Simulation summary

At the hybrid DFT (HSE06) level, NbWMo4 (Cmmm) (remark: without LO-TO splitting) shows a highest zone-center phonon of 292 cm⁻¹.

According to r2SCAN+rVV10, monoclinic Sn5CaSe6 (C2/m) (remark: has imaginary modes; without LO-TO splitting) has a highest zone-center phonon of 190 cm⁻¹.

According to DFT (PBEsol), monoclinic HgZn2PbSe2Te2 (Cm) (remark: without LO-TO splitting) has a highest zone-center phonon of 210 cm⁻¹.

As measured, SrWO4 (I41/a) has a highest zone-centre phonon of 921 cm⁻¹ (room-temperature Raman scattering). At the PET-OMAD, harmonic, on a structure that the potential relaxed and DFT didn't level, tetragonal strontium tungstate (remark: without LO-TO splitting) shows a highest zone-center phonon of 906 cm⁻¹.